* SrTl3 in Pm-3m: r2SCAN cell volume per atom 30.3 Å3/atom
* monoclinic Ca2 Mg2 O12 Sb2 W1 in C2/m, temperature: 300: r2SCAN maximum directional lattice thermal conductivity at 300 K from the Boltzmann transport equation with r2SCAN 8.50 W m-1 K-1, lattice thermal conductivity along the least conductive direction at 300 K (r2SCAN) 3.00 W m-1 K-1, maximum-to-minimum directional phonon thermal conductivity ratio at 300 K from the r²SCAN functional 2.8, κ_L (avg., isotopically pure, 300 K, r2SCAN-BTE) 6.17 W m-1 K-1, mode-averaged phonon linewidth normalized by frequency at 300 K with the r2SCAN meta-GGA 1.9 %, proportion of κ_L due to wave-like phonon tunnelling at 300 K (Boltzmann equation, r2SCAN) 7 %
* tetragonal Co1 La1 Si1 in P4/nmm: PBEsol (remark: the magnetic order is undecided) site magnetic moment (max.) 0.34 μ_B, net magnetization 0.06 T, magnitude of the spin polarisation P at the Fermi energy 46 %, magnetic energy difference ΔE = E_other − E_FM (lowest-energy other order) 0.0 meV per magnetic atom
* rhombohedral As1 In4 P3 in R3m: PET-OMAD-S (machine-learned potential) single-crystal elastic constant C44 25.74 GPa, Poisson's ratio (Hill) 0.293, hardness (Vickers, empirical estimate) 4.507 GPa, longitudinal sound velocity v_l (polycrystalline) 4.523 km/s, aggregate shear-wave velocity V_S 2.446 km/s, Debye characteristic temperature from elastic data 274.0 K
* Li2Cu3Al in P-3m1: r2SCAN net magnetization 0.00 μB/atom
* orthorhombic As5 Cd6 Cs2 in Imm2: r2SCAN formation enthalpy -0.25 eV/atom
* Ta5S2 in I4/mmm: r2SCAN+rVV10 mass per unit volume 13.54 g/cm^3, E_hull (compound itself excluded from the hull) 36 meV atom⁻¹, cohesive energy (E_coh) 7.44 eV/atom, D(E_F) 0.40 per eV per atom
* orthorhombic Er1 Ga4 Rh2 Th1 in Amm2: r2SCAN (remark: 4f moments left out) net magnetization 0.00 μB/atom
* tetragonal As2 B1 Ga1 in P-4m2: PET-OMAD-S (machine-learned potential) single-crystal elastic constant C44 69.64 GPa, Poisson's ratio (Hill) 0.243, hardness (Vickers, empirical estimate) 8.643 GPa, longitudinal sound velocity v_l (polycrystalline) 5.606 km/s, aggregate shear-wave velocity V_S 3.264 km/s, Debye characteristic temperature from elastic data 412.9 K
* cubic Bi1 K1 Li2 in Fm-3m: r2SCAN+rVV10 net magnetization 0.00 μB/atom
* trigonal Al1 As2 Ga1 in P3m1, at 8 GPa: r2SCAN computed minimum vertical band gap 1.633 eV
* tetragonal C1 Mn3 Ni1 Ti2 in P4/mmm: r2SCAN mass per unit volume 6.39 g/cm^3, E_hull (compound itself excluded from the hull) 496 meV atom⁻¹, cohesive energy (E_coh) 4.42 eV/atom, D(E_F) 0.65 per eV per atom
* TaMoN in P3m1: PBEsol formation enthalpy -0.58 eV/atom
* cubic Pa1 Sc1 Tc2 in Fm-3m: r2SCAN mass per unit volume 10.67 g/cm^3, cohesive energy (E_coh) 6.09 eV/atom, D(E_F) 0.65 per eV per atom
* ZrTiO4 in Pmc21, N substituting for O (next to 1 Ti and 2 Zr), 1 in 16: PBEsol unit-cell parameter a 3.881 Å, length of lattice vector b 9.289 Å, unit-cell parameter c 6.173 Å, average distance from the dopant site to its 3 nearest neighbors 2.057 Å, relative variation of the volume per atom 0.769 %
* trigonal Ge1 Si3 in P3m1, under biaxial strain of -1.6% in the (0001) plane: AM05 (remark: doubtful: the gap is so narrow that the bands may be inverted) hole effective mass m_h* harmonically averaged over directions 0.214 mₑ
* monoclinic Ac1 Ca2 Cu3 O6 in C2/m: r2SCAN+rVV10 mass per unit volume 6.49 g/cm^3, E_hull (compound itself excluded from the hull) 61 meV atom⁻¹, cohesive energy (E_coh) 5.30 eV/atom, D(E_F) 0.14 per eV per atom
* kotulskite (palladium monotelluride) in P6_3/mmc, under biaxial strain of +0.75% in the (0001) plane: PET-MAD-S 1.6 (machine-learned potential) energy difference ΔE with respect to the unstrained lattice 1.036 meV atom⁻¹, mean in-plane stress σ_∥ (positive = tensile) 1.022 GPa
* tetragonal Ag2 Ir1 Na2 O4 in P4_2/m: r2SCAN formation enthalpy -0.85 eV/atom
* orthorhombic Se4 Sn1 Zr1 in Imm2: optB86b-vdW cell volume per atom 26.1 Å3/atom
* orthorhombic Ca2 Cd1 Ni1 in Cmcm: r2SCAN total solar absorptance of a smooth, flat surface 38 %, localized surface plasmon resonance quality factor −ε_1/ε_2 at 633 nm 0.42, reflectance at 633 nm 56 %, visible light transmittance of a film 10 nm thick 36 %, 633 nm reflectivity contrast between light polarizations 16 points, ratio of the two largest principal plasma energies (smaller/larger) 0.98
* tetragonal Hg2 Pd1 in P4/mmm: r2SCAN mass per unit volume 12.61 g/cm^3, E_hull (compound itself excluded from the hull) -8 meV atom⁻¹, cohesive energy (E_coh) 1.86 eV/atom, D(E_F) 0.39 per eV per atom
* tetragonal cesium azide: r2SCAN+rVV10 mass per unit volume 3.46 g/cm^3, E_hull (compound itself excluded from the hull) -20 meV atom⁻¹, cohesive energy (E_coh) 4.04 eV/atom; vs experiment: density 3.5 g/cm³ (approximate)
* B32 lithium aluminide: TPSS (remark: doubtful: the pseudopotential, basis or grid may have caused an error) softest optical mode frequency at q = 0 (negative if unstable) -253.3 cm-1
* SnNb3S6 in P6322: r2SCAN+rVV10 mass per unit volume 4.67 g/cm^3, E_hull (compound itself excluded from the hull) -21 meV atom⁻¹, cohesive energy (E_coh) 5.42 eV/atom, D(E_F) 0.29 per eV per atom; vs experiment: SnNb3S6 (hexagonal, Sn-intercalated NbS2): density 4.707 g/cm³ (calculated from X-ray cell)
* alpha-Sr2VO4 in I4/mmm: PBE+U formation enthalpy -2.93 eV/atom
* orthorhombic strontium metaborate in Pbcn: G₀W₀@r2SCAN minimum direct band gap E_g (G0W0 on r2SCAN) 8.32 eV, lowest direct bandgap relative to the fundamental bandgap (one-shot GW from r2SCAN) 0.08 eV
* rhombohedral lead scandium tantalate: r2SCAN mass per unit volume 8.98 g/cm^3, cohesive energy (E_coh) 6.06 eV/atom
* AuF3 in I4/mcm: r2SCAN+rVV10 formation enthalpy -1.02 eV/atom; vs experiment: AuF3 (hexagonal, P6122): formation enthalpy -364 kJ/mol
* rock-salt sodium bromide, under biaxial strain of -1.2% in the (001) plane: AM05 low-frequency dielectric constant 6.8; vs experiment: unstrained NaBr (Fm-3m): static permittivity 5.99 (at 2 MHz)
* α-gallium, uniaxial strain ε = -0.5% along [100]: revPBE+D3(BJ) near-Fermi-level density of states (DOS, window half-width ≈ 0.2 eV) 0.195 states/eV per atom, ⟨v_F⟩ 8.008 10⁵ m/s, energy difference ΔE with respect to the unstrained lattice -0.023 meV atom⁻¹, uniaxial normal stress (compression negative) -0.126 GPa
* WMoSe4 in Pmma: LDA computed largest gap near E_F 0.817 eV, computed ε(lowest unoccupied) − ε(highest occupied) 0.817 eV; vs experiment: Mo0.5W0.5Se2 (monolayer, P63/mmc): optical gap 1.57 eV (monolayer, 300 K, photoluminescence)